Calculated properties

Within DFT-r2SCAN, quaternary Heusler SnNiCoMn (F-43m, no. 216) is found to have a 3d-projected electron count per Mn site in the occupied bands of 5.6, an EF-referenced center of mass of the occupied Mn 3d partial DOS of -3.09 eV, a 3d-projected electron count per Co site in the occupied bands of 7.9, an EF-referenced center of mass of the occupied Co 3d partial DOS of -2.57 eV, a 3d-projected electron count per Ni site in the occupied bands of 8.9 and an EF-referenced center of mass of the occupied Ni 3d partial DOS of -2.67 eV.
Within DFT-r2SCAN, Nb3Er2Ge4 (Pnma, no. 62) is found to have a density of states at the Fermi level of 0.33 per eV per atom.
Au2Hf (I4/mmm, no. 139) (on the lattice of TiAu2) was studied in SCAN+rVV10, where its electronic density of states near the Fermi level (within about 0.2 eV) equals 0.376 states/eV per atom and its average band velocity magnitude at EF equals 3.476 10⁵ m/s.
AsPO5 (P212121, no. 19) was studied in DFT-r2SCAN (remark: signs depend on the cell's orientation), where its electrooptic constant r63 equals -0.37 pm/V, its electrooptic constant r52 equals 0.23 pm/V and its electrooptic constant r41 equals 0.09 pm/V.
Within DFT-r2SCAN, rutile TaO2 (P42/mnm) is found to have a 5d-projected electron count per Ta site in the occupied bands of 2.7, an EF-referenced center of mass of the occupied Ta 5d partial DOS of -5.57 eV, a 2p-projected electron count per O site in the occupied bands of 4.9 and an EF-referenced center of mass of the occupied O 2p partial DOS of -6.33 eV.
Within DFT-r2SCAN, Pt5RhLa8 (I-4, no. 82) is found to have a shortest La–Rh bond length of 2.85 Å and a shortest La–Pt bond length of 2.91 Å.
ZnRu2Ta (Fm-3m, no. 225) was studied in DFT-r2SCAN, where its calculated density equals 12.86 g/cm^3, its formation energy with respect to competing phases equals 8 meV atom⁻¹, its E_coh per atom equals 5.88 eV/atom and its density of states at the Fermi level equals 0.83 per eV per atom.
Within DFT-r2SCAN, Nb3BAs (Cmcm, no. 63) is found to have a modulus of elasticity in shear of 95.3 GPa, an elastic modulus of 246 GPa, a Poisson's ratio of 0.29, a calculated density of 7.96 g/cm^3, a bulk modulus B of 195 GPa and a universal anisotropy index A^U of 0.74.
Within DFT-HSE06, a (001) film of Ga2PdBa2 (about 11 Å thick (on the ordered crystal's own axes)) is found to have a theoretical bandgap of 0.00 eV.
Within r2SCAN+rVV10, AuSrBaI (R3m, no. 160) is found to have an E above hull of 35 meV atom⁻¹, an E_coh per atom of 3.53 eV/atom, a calculated density of 5.91 g/cm^3 and a formation energy per atom including spin-orbit coupling of -1.162 eV/atom.
Within DFT-r2SCAN, Pd2Si (Pnma, no. 62) is found to have an average interband ε₂ between 800 and 2500 nm of 22.
TiRhSn (Cm) was studied in DFT-r2SCAN, where its hole eff. mass (b direction) equals 1.2 m₀, its mh* (7° from a) equals 1.2 m₀ and its hole effective mass mh* at 7° from the (001) normal equals 2.3 m₀.
O3-type TiNaS2 was studied in DFT-r2SCAN, where its normalized volume derivative of the magnetic moment, (V/M)(dM/dV) equals 0.26 and its bulk modulus B equals 63.0 GPa.
AuY5Se4 (I4/m, no. 87) was studied in DFT-r2SCAN, where its imaginary dielectric function ε2 (interband only) at 3 eV equals 4.5 and its imaginary dielectric function ε2 (interband only) at 5 eV equals 5.7.
BaSb2B2O7 (R32) was studied in DFT-r2SCAN, where its average second-order on-site IFC of Ba atoms equals 70 N/m, its average second-order on-site IFC of Sb atoms equals 387 N/m, its average second-order on-site IFC of B atoms equals 428 N/m and its average second-order on-site IFC of O atoms equals 292 N/m.
Within DFT-r2SCAN, AlIrCoV (F-43m, no. 216) is found to have a theoretical bandgap of 0.00 eV.
Ag2Ca2SrGe2 (R-3m, no. 166) was studied in DFT-r2SCAN, where its plasma frequency ωp equals 1.10 eV, its rms electron group velocity at EF equals 3.08 ×10⁵ m/s, its ρ·λ equals 134 ×10⁻¹⁶ Ω m², its ħω_p,min equals 1.01 eV, its Drude plasma energy (maximum over directions) equals 1.14 eV and its figure of merit ρλ along the optimal transport axis equals 126 ×10⁻¹⁶ Ω m².
Within DFT-r2SCAN, PdHf6Te2 (P-62m, no. 189) is found to have an imaginary dielectric function ε2 (interband only) at 3 eV of 15 and an imaginary dielectric function ε2 (interband only) at 5 eV of 9.4.
Within r2SCAN+rVV10, cubic GaN(110) with an orthorhombic Mo2C(010) overlayer is found to have a shortest distance across the interface of 2.06 Å and an interface dipole of -0.202 eV.
Within DFT-r2SCAN, Mo9K2S11 (R-3c, no. 167) (remark: metallic, and in good metals electrons carry most of the heat) is found to have a bulk-to-shear modulus ratio of 3.45, a longitudinal speed of sound of 3.91 km/s, a shear wave velocity of 1.79 km/s, an average acoustic velocity of 2.02 km/s, a Debye temperature θD of 219 K and a minimum lattice thermal conductivity κ_min of 0.55 W/m·K.
hexagonal Zn(0001) with a tetragonal MoO2(100) overlayer was studied in r2SCAN+rVV10, where its interfacial work of separation equals 0.67 J/m², its shortest distance across the interface equals 2.14 Å and its contact potential difference Φ(MoO2) − Φ(Zn) equals 1.94 eV.
Within r2SCAN with HSE06 band edges, an O vacancy (VO) in Ruddlesden-Popper SnBa2O4 (I4/mmm, no. 139) (site 4e at 0 0 0.16) (remark: further charges may be stable) is found to have a zero-phonon line for hole capture in charge state +1 of 2.57 eV, a lattice reorganization energy λ (h⁺ capture, initial q = +1) of 0.93 eV, a mean phonon energy ħω for hole capture at q = +1 of 46 meV, a lower limit on the Huang–Rhys factor for hole capture by a center of charge +1 of 20.1, a classical barrier for nonradiative hole capture in charge state +1 of 0.72 eV and an Eem (radiative h⁺ capture, initial charge +1) of 1.64 eV.
Within r2SCAN+rVV10 with HSE06 band edges, a Te vacancy (VTe) in Y2TeSe2 (Immm, no. 71) (in the growth that favours it most) (remark: further charges may be stable) is found to have a defect formation enthalpy with the Fermi energy at midgap of 1.55 eV.
Within DFT-r2SCAN, SnGaF4 (C2/m, no. 12) is found to have an E_f of -2.41 eV/atom.
Within r2SCAN with HSE06 band edges, Sr-site Li (LiSr) in Zn2SrO3 (Immm, no. 71) (in the growth that favours it most) (remark: further charges may be stable) is found to have a defect formation energy at the valence band maximum (q = +1) of 2.17 eV, a defect formation energy at the valence band maximum (q = 0) of 1.98 eV and a defect formation energy at the valence band maximum (q = -1) of 2.11 eV.
Within DD-PBE0, In2B3N5 (I-4m2) (at 2 GPa) is found to have a theoretical minimum direct band gap of 1.653 eV.
Within DFT-HSE06, ReI3 (P21/m, no. 11) is found to have a theoretical bandgap of 1.34 eV.
Within r2SCAN+rVV10, C7H5ClO2Ru (P21/c, no. 14) is found to have an electron effective mass for density of states calculations of 8.6 m₀, a conduction band effective density of states Nc at 300 K of 6.4e+20 cm⁻³, an energy distance from the lowest conduction band to the next of 0.00 eV, a valence-band density-of-states effective mass of 26 m₀, an effective density of states in the valence band at 300 K of 3.3e+21 cm⁻³ and an energy separation between the two highest valence bands of 0.00 eV.
CoCr3P4O16 (Pm, no. 6) was studied in r2SCAN+U, where its magnetization M equals 0.21 Bohr magnetons per atom.
Within r2SCAN+SOC, In2K2Sb2O (C2/m, no. 12) is found to have a spin splitting of the valence band of 0.00 meV, a linear spin-splitting coefficient for holes of 0.00 eV Å, a conduction-band spin splitting Δc of 0.00 meV and a spin-splitting coefficient αCB of 0.00 eV Å.
Within DFT-r2SCAN, Al3Rh2MnTi3 (P-62m, no. 189) (remark: metallic, and in good metals electrons carry most of the heat) is found to have a bulk-to-shear modulus ratio of 2.31, a longitudinal speed of sound of 6.57 km/s, a shear wave velocity of 3.44 km/s, an average acoustic velocity of 3.85 km/s, a Debye temperature θD of 469 K and a minimum lattice thermal conductivity κ_min of 1.3 W/m·K.
Pt3V (Pm-3m, no. 221) (+3% uniaxial strain along [001]) was studied in GAM, where its V/N equals 15.4 Å³/atom. In experiments on unstrained Pt3V (Pm-3m), the volume is 14.49 Å³/atom (diffraction).